Values from experiment

C5H9AlNO6 (C2, Z = 4, 210 K, diffraction) by measurement -> unit cell volume 743.3 Å³, or 8.45 Å³ per atom
Mn2Sb2O7 (Fd-3m, Z = 8, neutron powder diffraction) by measurement -> unit cell volume 1033 Å³, or 11.73 Å³ per atom
C2H3O3N3 (P-1, 44 atoms per cell, 296 K, diffraction) by measurement -> unit cell volume 448.6 Å³, or 10.19 Å³ per atom
CuC4O2N2H6Cl2 (Pc, Z = 2, 100 K, diffraction) by measurement -> unit cell volume 372.4 Å³, or 10.95 Å³ per atom
SnHg2Se4 (I-4, 14 atoms per cell, diffraction) by measurement -> unit cell volume 385.7 Å³, or 27.55 Å³ per atom
SiCCl3F3 (C2/m, 32 atoms per cell, diffraction) by measurement -> unit cell volume 679.6 Å³, or 21.24 Å³ per atom
CuCl (γ, cubic, F-43m, 8 atoms per cell, 298 K) by measurement -> unit cell volume 158 Å³, or 19.75 Å³ per atom
CH2ON4 (P41212, 32 atoms per cell, 296 K, diffraction) by measurement -> unit cell volume 336.5 Å³, or 10.51 Å³ per atom
MgAl2O4 (spinel, Fd-3m, 56 atoms per cell, powder) by measurement -> unit cell volume 528.4 Å³, or 9.44 Å³ per atom
CsNO2 (P3121, 12 atoms per cell, neutron powder diffraction) by measurement -> unit cell volume 233.4 Å³, or 19.45 Å³ per atom
NaMoO2 (α-NaFeO2 type, R-3m, hexagonal axes, 12 atoms per cell) by measurement -> unit cell volume 126.4 Å³, or 10.53 Å³ per atom
Nd2CuO4 (I4/mmm, 14 atoms per cell, X-ray powder diffraction) by measurement -> unit cell volume 189 Å³, or 13.50 Å³ per atom
Bi2MoO6 (Pca21, 36 atoms per cell, diffraction) by measurement -> unit cell volume 489.2 Å³, or 13.59 Å³ per atom
P2S2O3 (I-4c2, 56 atoms per cell, diffraction) by measurement -> unit cell volume 1113 Å³, or 19.88 Å³ per atom
CoTe (NiAs type, P63/mmc, 4 atoms per cell) by measurement -> unit cell volume 70.1 Å³, or 17.52 Å³ per atom
TmAu3 (Pmmn, 8 atoms per cell, diffraction) by measurement -> unit cell volume 150.7 Å³, or 18.83 Å³ per atom
La3Al (Pm-3m, Z = 1, single crystal, 100 K, single-crystal X-ray diffraction) by measurement -> unit cell volume 129 Å³, or 32.26 Å³ per atom
EuC10 (Im-3, Z = 12, diffraction) by measurement -> unit cell volume 1305 Å³, or 9.89 Å³ per atom
WS2 (P63/mmc, Z = 2, diffraction) by measurement -> unit cell volume 106.1 Å³, or 17.68 Å³ per atom
HoN (Fm-3m, 8 atoms per cell) by measurement -> unit cell volume 115.5 Å³, or 14.44 Å³ per atom
Sr (α, cF4, Fm-3m, 4 atoms per cell) by measurement -> unit cell volume 225.3 Å³, or 56.32 Å³ per atom
K2MoI4O14 (C2/c, Z = 4, 293 K, diffraction) by measurement -> unit cell volume 1366 Å³, or 16.26 Å³ per atom
Sr5NbN5 (Pbcm, Z = 4, diffraction) by measurement -> unit cell volume 845.9 Å³, or 19.22 Å³ per atom
BaBPO5 (P3221, 24 atoms per cell, diffraction) by measurement -> unit cell volume 310.1 Å³, or 12.92 Å³ per atom